Computed values

ordered InAs0.2Sb0.8 in C2/m
functional: DFT (PBEsol)
unit cell dimension a: 7.240 Å
b lattice parameter: 4.180 Å
unit-cell edge length c: 17.66 Å

RbHS in P21/m
functional: r2SCAN meta-GGA
unit cell dimension a: 4.594 Å
b lattice parameter: 5.134 Å
unit-cell edge length c: 6.900 Å
mass density: 2.469 g/cm^3
average distance from each atom to its closest neighbor: 1.918 Å
β (conventional cell): 101.6 degrees

La2Cu4AlSn3 in C222, Ga_Sn defect (4-fold site), 1 in 9
functional: r2SCAN meta-GGA
unit cell dimension a: 6.207 Å
b lattice parameter: 6.204 Å
unit-cell edge length c: 10.60 Å
average nearest-neighbor distance at the 4-coordinate dopant site: 2.475 Å
ΔV/V (per-atom volumes): -1.180 %

Ir4Cu in I4/m
functional: r2SCAN meta-GGA
unit cell dimension a: 6.020 Å
unit-cell edge length c: 3.819 Å
mass density: 19.98 g/cm^3
average distance from each atom to its closest neighbor: 2.669 Å

ordered ZnSe0.2Te0.8 in Cm, +2% uniaxial strain along [001]
functional: r2SCAN meta-GGA
unit cell dimension a: 14.14 Å
b lattice parameter: 4.248 Å
unit-cell edge length c: 10.64 Å
mass density: 5.508 g/cm^3
average distance from each atom to its closest neighbor: 2.579 Å
smallest first-neighbour distance of tellurium: 2.638 Å

In2Al3As2Sb3 in R3m
functional: r2SCAN meta-GGA
unit cell dimension a: 4.341 Å
unit-cell edge length c: 53.31 Å
mass density: 4.728 g/cm^3
average distance from each atom to its closest neighbor: 2.610 Å

WCoSi in F-43m
functional: r2SCAN meta-GGA
unit cell dimension a: 5.520 Å
mass density: 10.69 g/cm^3
average distance from each atom to its closest neighbor: 2.390 Å

Mg2Co3Ga, film, in (10-10) orientation,, about 8 Å thick (on the ordered crystal's own axes)
functional: DFT (PBEsol)
unit cell dimension a: 4.869 Å
b lattice parameter: 7.843 Å
average distance from each atom to its closest neighbor: 2.448 Å
thickness between the outermost atoms: 7.086 Å

ZnAuSb in P6_3mc
functional: DFT (PBEsol)
unit cell dimension a: 4.309 Å
unit-cell edge length c: 7.952 Å
mass density: 9.977 g/cm^3
average distance from each atom to its closest neighbor: 2.666 Å
smallest first-neighbour distance of zinc: 2.631 Å
distance from Zn to its farthest first-shell neighbor: 2.631 Å

Rb3RhH6 in Fm-3m
functional: HSE06 hybrid DFT
unit cell dimension a: 8.726 Å
mass density: 3.653 g/cm^3
average distance from each atom to its closest neighbor: 2.061 Å
smallest interatomic separation: 1.665 Å

GeBiTe2Se in C2, -0.5% biaxial strain in the (001) plane
functional: r²SCAN+D3(BJ)
unit cell dimension a: 7.174 Å
b lattice parameter: 12.32 Å
unit-cell edge length c: 7.272 Å
mass density: 6.363 g/cm^3
average distance from each atom to its closest neighbor: 2.581 Å
smallest first-neighbour distance of germanium: 2.377 Å

KNaTe in P-62m
functional: r2SCAN meta-GGA
unit cell dimension a: 8.347 Å
unit-cell edge length c: 5.077 Å
mass density: 3.084 g/cm^3
average distance from each atom to its closest neighbor: 3.311 Å
mean nearest-neighbour (NN) distance of sodium for a coordination number of 12: 3.641 Å

Nb2Rh2InSb in I-42d
functional: r2SCAN meta-GGA
unit cell dimension a: 6.162 Å
unit-cell edge length c: 12.35 Å

P2Se in P2_1/m
functional: r²SCAN+D3(BJ)
unit cell dimension a: 5.254 Å
b lattice parameter: 3.380 Å
unit-cell edge length c: 7.438 Å
mass density: 3.715 g/cm^3
average distance from each atom to its closest neighbor: 2.265 Å
β (conventional cell): 107.5 degrees

Ba2SmInSe5 in Cmc21
functional: revPBE
unit cell dimension a: 4.367 Å
b lattice parameter: 19.588 Å
unit-cell edge length c: 13.637 Å
measured: a = 4.287, b = 18.805, c = 13.25 Å (153 K, diffraction, on the paper's own axes)

Sr2FeAsO6 in I4/m, no spin
functional: DFT (PBEsol)
unit cell dimension a: 5.344 Å
unit-cell edge length c: 7.683 Å
mass density: 6.085 g/cm^3
average distance from each atom to its closest neighbor: 2.014 Å

Mg2CoAs2O8 in P-1
functional: DFT (PBEsol)
unit cell dimension a: 5.131 Å
b lattice parameter: 5.300 Å
unit-cell edge length c: 6.637 Å
mass density: 4.060 g/cm^3
average distance from each atom to its closest neighbor: 1.768 Å
mean nearest-neighbour (NN) distance of magnesium for a coordination number of 5: 2.037 Å

1T-VTe2 in P-3m1, -3% biaxial strain in the (0001) plane
functional: rev-vdW-DF2
unit cell dimension a: 3.508 Å
unit-cell edge length c: 6.890 Å
mass density: 6.922 g/cm^3
average distance from each atom to its closest neighbor: 2.679 Å
smallest first-neighbour distance of tellurium: 2.679 Å
distance from Te to its farthest first-shell neighbor: 2.679 Å
measured: unstrained VTe2 (CdI2 type, P-3m1): a = 3.689, c = 6.405 Å

AgZn2I5 in P1
functional: r2SCAN meta-GGA
unit cell dimension a: 6.825 Å
b lattice parameter: 7.161 Å
unit-cell edge length c: 7.819 Å
mass density: 4.721 g/cm^3
average distance from each atom to its closest neighbor: 2.617 Å
smallest first-neighbour distance of iodine: 2.550 Å

green phase BaTm2CuO5
functional: revPBE+D3
unit cell dimension a: 12.032 Å
b lattice parameter: 5.608 Å
unit-cell edge length c: 7.061 Å
measured: a = 12.095, b = 5.6, c = 7.06 Å (diffraction, on the paper's own axes)

Ti2W5 in C2/m, -1.6% uniaxial strain along [010]
functional: r2SCAN meta-GGA
unit cell dimension a: 10.07 Å
b lattice parameter: 3.123 Å
unit-cell edge length c: 7.150 Å
mass density: 15.14 g/cm^3
average distance from each atom to its closest neighbor: 2.705 Å
smallest first-neighbour distance of titanium: 2.736 Å

InSn3 in I4/mmm
functional: DFT (PBEsol)
unit cell dimension a: 4.777 Å
unit-cell edge length c: 9.199 Å
mass density: 7.452 g/cm^3
average distance from each atom to its closest neighbor: 3.316 Å

RhPtNiGa in F-43m
functional: DFT (PBEsol)
unit cell dimension a: 5.948 Å
mass density: 13.46 g/cm^3
average distance from each atom to its closest neighbor: 2.575 Å
smallest first-neighbour distance of rhodium: 2.575 Å
distance from Rh to its farthest first-shell neighbor: 2.575 Å

infinite-layer CaFeO2 in P4/mmm, at 4 GPa
functional: r2SCAN meta-GGA
unit cell dimension a: 3.849 Å
unit-cell edge length c: 3.112 Å
mass density: 4.607 g/cm^3
average distance from each atom to its closest neighbor: 2.062 Å
average distance from the Fe site to its 4 nearest neighbors: 1.925 Å
measured: CaFeO2 (P4/mmm) at ambient pressure: a = 3.891, c = 3.354 Å (diffraction)

Ta2NbFe8Ga in P3m1
functional: DFT (PBEsol)
remark: doubtful
unit cell dimension a: 4.681 Å
unit-cell edge length c: 7.734 Å

GdNiZn in P31m, Al substituting for Ni (9-fold site), 1 in 9
functional: DFT (PBEsol)
unit cell dimension a: 6.916 Å
unit-cell edge length c: 3.843 Å
average nearest-neighbor distance at the 9-coordinate dopant site: 2.869 Å
ΔV/V (per-atom volumes): 2.048 %

Sr2SnS3F2 in Pnma
functional: HSEsol
unit cell dimension a: 5.888 Å
b lattice parameter: 18.748 Å
unit-cell edge length c: 5.888 Å
measured: a = 5.936, b = 18.842, c = 5.949 Å (diffraction, on the paper's own axes)

Zr5Ge3 in P6_3/mcm, -1% biaxial strain in the (0001) plane
functional: r2SCAN meta-GGA
unit cell dimension a: 7.997 Å
unit-cell edge length c: 5.645 Å
mass density: 7.159 g/cm^3
average distance from each atom to its closest neighbor: 2.755 Å
smallest first-neighbour distance of zirconium: 2.732 Å
distance from Zr to its farthest first-shell neighbor: 3.516 Å
measured: unstrained Zr5Ge3 (Mn5Si3 type, P63/mcm): density = 7.29 g/cm³ (x-ray density); unstrained Zr5Ge3 (P63/mcm): a = 7.99 Å

TiTaCo2Al4 in Pmm2, Nb_Ta defect, 1 in 4
functional: r2SCAN meta-GGA
unit cell dimension a: 2.890 Å
b lattice parameter: 4.319 Å
unit-cell edge length c: 8.976 Å
average nearest-neighbor distance at the 12-coordinate dopant site: 2.809 Å
ΔV/V (per-atom volumes): 0.075 %

Sr2Ag3Zn4Sn in C222, Ni_Zn defect (site 1 of 3), 1 in 12
functional: r2SCAN meta-GGA
unit cell dimension a: 6.256 Å
b lattice parameter: 6.303 Å
unit-cell edge length c: 11.11 Å
average nearest-neighbor distance at the 4-coordinate dopant site: 2.590 Å
ΔV/V (per-atom volumes): -1.005 %

imiterite (Ag2HgS2) in P21/c
functional: HSE06 hybrid DFT
unit cell dimension a: 4.123 Å
b lattice parameter: 7.985 Å
unit-cell edge length c: 6.775 Å
mass density: 7.577 g/cm^3
average distance from each atom to its closest neighbor: 2.438 Å
β (conventional cell): 109.2 degrees
measured: a = 4.039, b = 8.005, c = 6.581 Å (diffraction, on the paper's own axes), density = 7.85 g/cm³ (imiterite)

Rb2PtTe2 in C2/m, Li_Pt defect, 1 in 7
functional: r2SCAN meta-GGA
unit cell dimension a: 9.145 Å
b lattice parameter: 10.75 Å
unit-cell edge length c: 4.063 Å
average nearest-neighbor distance at the 4-coordinate dopant site: 2.842 Å
ΔV/V (per-atom volumes): 1.158 %